Computed values

We ran GGA-PBE on lithium hydride (LiH) (Fm-3m, cubic) (remark: doubtful) and found that its mean linear expansion coefficient α at 300 K is 30.13 ppm/K, its mode-averaged Grüneisen parameter at T = 300 K is 1.160, its heat capacity at 300 K under constant pressure is 28.22 J/(mol K) and its entropy at 298.15 K is 19.082 J/(mol K). As measured, it has a linear thermal expansion coefficient of 36 10⁻⁶/K (NaCl type), a heat capacity of 27.9 J/(mol K) (298.15 K) and a standard entropy of 20 J/(mol K) (298.15 K, evaluated compilation).